Calculated properties

We ran r2SCAN+SOC on conduction electrons in RhAgGeS$_{4}$ in Imma, No. 74 (remark: The undoped crystal's own electrons and holes change the coefficient by 10 μV/K or more up to 10¹⁸ per cm³ at 900 K, and the second set's often at heavier doping and lower temperature too. Those values hang on the gap, and on giving electrons and holes the same relaxation time. r2SCAN usually makes a gap too narrow. HSE06 gives these bands a gap of 1.52 eV) and found that its maximum power factor divided by relaxation time at room temperature is 15 ×10¹⁰ W/(m K² s), its maximum power factor divided by relaxation time at 600 K is 48 ×10¹⁰ W/(m K² s) and its maximum power factor divided by relaxation time at 900 K is 73 ×10¹⁰ W/(m K² s).
We ran PBEsol on Ir7Ga in Fm-3m and found that its average DOS within approximately ±0.2 eV of the Fermi level is 0.916 states/eV per atom, its G$_{VRH}$ is 185.9 GPa, its E$_{Hill}$ is 473.8 GPa, its single-crystal elastic constant C11 is 534.9 GPa, its single-crystal elastic constant C12 is 256.8 GPa and its single-crystal elastic constant C44 is 225.8 GPa.
When rhombohedral Ga$_{2}$O$_{3}$(0001)/trigonal GaPO$_{4}$(0001) is calculated with r2SCAN+rVV10, the smallest cross-interface atomic separation is 1.82 angstrom and the dipole-induced potential shift at the interface is -2.37 eV.
When Cs2Rb2OBr2 in I4/mmm is calculated with PBEsol, the formation energy per atom is -1.54 eV atom⁻¹.
We ran r2SCAN on NiRhIrTa in Pmmm, No. 47 and found that its average DOS within approximately ±0.2 eV of the Fermi level is 0.773 states/eV per atom, its mean magnitude of the group velocity on the Fermi surface is 2.906 10⁵ m/s, its directionally averaged bare plasma frequency is 4.387 eV and its product of resistivity and electron mean free path, averaged over directions is 10.20 10⁻¹⁶ Ω m².
When the a-BaO/SiGe interface is calculated with r2SCAN with hybrid band edges (remark: a learned potential made the glass; this method failed its lab check), the electron injection barrier is 0.927 eV and the hole injection barrier is 1.889 eV.
When lanthanum oxycyanamide in P-3m1, No. 164 is calculated with HSE06, the theoretical band gap E$_{g}$ is 5.07 eV.
We ran LDA on YRb$_{3}$I$_{6}$ in R-3, No. 148 (remark: doubtful) and found that its hole effective mass (harmonic mean over directions) is 0.842 m_0.
We ran TM on PdRuHf$_{2}$ in Fm-3m, No. 225 and found that its volume is 17.2 Å^3/atom.
We ran r2SCAN+rVV10 on SnAg$_{2}$K$_{2}$Se$_{4}$ in P2/c, No. 13 and found that its formation energy per atom is -0.75 eV atom⁻¹.
We ran PET-OMAD-S (machine-learned potential) on Y$_{2}$SiSe in P4/mmm, No. 123 and found that its min. optical phonon freq. at Γ (imag. as negative) is 97.06 cm^-1.
When SrPd4Cu2Ga in R-3m is calculated with r2SCAN, the absorptive part of the interband relative permittivity at 0.5 eV is 86, the absorptive part of the interband relative permittivity at 0.75 eV is 56, the absorptive part of the interband relative permittivity at 1 eV is 36, the absorptive part of the interband relative permittivity at 1.25 eV is 19, the absorptive part of the interband relative permittivity at 1.5 eV is 18 and the absorptive part of the interband relative permittivity at 2 eV is 13.
We ran r2SCAN on Ga$_{2}$Cu$_{2}$Pd in C2/m, No. 12 and found that its EFG V$_{zz}$ (Pd) is -4.49 ×10²¹ V/m², its Pd-site field-gradient asymmetry parameter is 0.27, its magnitude of C$_{Q}$(Pd) is 71.7 MHz, its highest-frequency Pd NQR line is 21.2 MHz, its EFG V$_{zz}$ (Cu) is -1.52 ×10²¹ V/m² and its Cu-site field-gradient asymmetry parameter is 0.08.
We ran PET-OMAD-S (machine-learned potential) on Hf2TiN3 in Immm and found that its formation energy per atom is -1.93 eV atom⁻¹.
Experiment gives AlAsO4 (P3121) a volume of 13.61 Å³/atom (173 K, diffraction). When aluminum orthoarsenate in C222$_{1}$, No. 20 is calculated with r2SCAN, the volume is 15.2 Å^3/atom.
When Ga$_{3}$SmK$_{3}$B$_{12}$S$_{12}$I in P6$_{3}$22, No. 182 is calculated with r2SCAN, the average phonon frequency of the K atoms is 73 cm^-1, the average phonon frequency of the Sm atoms is 93 cm^-1, the average phonon frequency of the Ga atoms is 184 cm^-1, the average phonon frequency of the B atoms is 728 cm^-1, the average phonon frequency of the S atoms is 274 cm^-1 and the average phonon frequency of the I atoms is 46 cm^-1.